{"formula": "Si2H4O2SSe", "sg": "Pc", "xc": "HSE06+D3", "computed energy gap [eV]": 4.34}
{"formula": "LuAlO3", "sg": "R-3c", "xc": "r²SCAN", "computed energy gap [eV]": 6.04}
{"formula": "1T-HfS2", "xc": "HSE06", "computed energy gap [eV]": 1.85, "measured": "band gap 2.02 eV (300 K, transmittance and thermoreflectance)"}
{"formula": "Th4Sb2AsP", "sg": "P2/m", "xc": "r²SCAN+rVV10", "computed energy gap [eV]": 0.00}
{"formula": "W2MoSe6", "sg": "P-6m2", "case": "+0.75% biaxial strain in the (0001) plane", "xc": "r²SCAN+D3(BJ)", "computed energy gap [eV]": 0.99}
{"formula": "KHI2", "sg": "I4/mcm", "case": "(001) biaxial strain, ε = -1.5%", "xc": "HSE06", "computed energy gap [eV]": 4.70}
{"formula": "monoclinic ZnWO4", "xc": "r²SCAN", "computed energy gap [eV]": 3.29}
{"formula": "TaGe", "sg": "Fdd2", "xc": "r²SCAN+SOC", "computed energy gap [eV]": 0.00}
{"formula": "BaCdF4", "sg": "Cmc21", "xc": "HSE06", "computed energy gap [eV]": 5.95}
{"formula": "Li2CuGa3", "sg": "P3m1", "xc": "r²SCAN", "computed energy gap [eV]": 0.00}
{"formula": "Nb5Pb", "sg": "Cmmm", "case": "-1% biaxial strain in the (010) plane", "xc": "GGA-PBEsol", "computed energy gap [eV]": 0.00}
{"formula": "FrCoF4", "sg": "P-1", "xc": "HSE06", "computed energy gap [eV]": 4.09}
{"formula": "Ca3(PO4)2", "sg": "R-3m", "xc": "DD-RSH-CAM", "computed energy gap [eV]": 9.55}
{"formula": "In3Al2P2As3", "sg": "R3m", "xc": "r²SCAN+D3(BJ)-ATM+SOC", "computed energy gap [eV]": 1.06}
{"formula": "MnCo2Al3", "sg": "P4/mmm", "case": "(110) face, film thickness 6.0 Å", "xc": "HSE12s", "computed energy gap [eV]": 0.00}
{"formula": "Li4CoHfO6", "sg": "C2", "xc": "HSE06", "computed energy gap [eV]": 3.13}
{"formula": "Rb2Mn2US6", "sg": "C2/m", "xc": "r²SCAN+rVV10", "computed energy gap [eV]": 0.00}
{"formula": "Fe9Si3O16", "sg": "R3m", "xc": "HSE06", "computed energy gap [eV]": 0.99}
{"formula": "CaYPt2", "sg": "Fm-3m", "case": "(110) face, film thickness 4.9 Å", "xc": "GGA-PBEsol", "computed energy gap [eV]": 0.00}
{"formula": "BiInSe3", "sg": "R3m", "xc": "HSE06", "computed energy gap [eV]": 1.22, "measured": "BiInSe3 (alloy, R-3m): band gap 0.85 eV (film, optical)"}
{"formula": "ZrTe2", "sg": "P63mc", "xc": "LDA", "computed energy gap [eV]": 0.00}
{"formula": "Cs3CeF6", "sg": "Fm-3m", "xc": "GW (G0W0@r²SCAN)", "computed energy gap [eV]": 2.67}
{"formula": "Sr2Fe3O3S2", "sg": "Pbam", "xc": "HSE06", "computed energy gap [eV]": 3.09}
{"formula": "Sc2Mn2PbSi", "sg": "Imma", "xc": "HISS", "computed energy gap [eV]": 0.00}
{"formula": "K3Na2Au3Hf4O12", "sg": "C2/m", "xc": "HSE06", "computed energy gap [eV]": 3.42}
{"formula": "InAl6P7", "sg": "R3m", "xc": "HSE06", "computed energy gap [eV]": 1.75}
{"formula": "Mg2CdZnS4", "sg": "P-4m2", "xc": "r²SCAN", "computed energy gap [eV]": 2.86}
{"formula": "AsS2", "sg": "C2", "xc": "r²SCAN0", "computed energy gap [eV]": 3.50}
{"formula": "TeBr3", "sg": "Cm", "xc": "PBEsol+D3", "computed energy gap [eV]": 2.10}
{"formula": "L12 TiCo3", "sg": "Pm-3m", "case": "+1.5% biaxial strain in the (001) plane, other dimensions held", "xc": "WC", "computed energy gap [eV]": 0.00}
{"formula": "Rb4HCl2Br", "sg": "P2/m", "xc": "B1WC", "computed energy gap [eV]": 4.63}
{"formula": "C18H30Cl2O2P2PtS2", "sg": "P-1", "xc": "r²SCAN+rVV10", "computed energy gap [eV]": 3.01}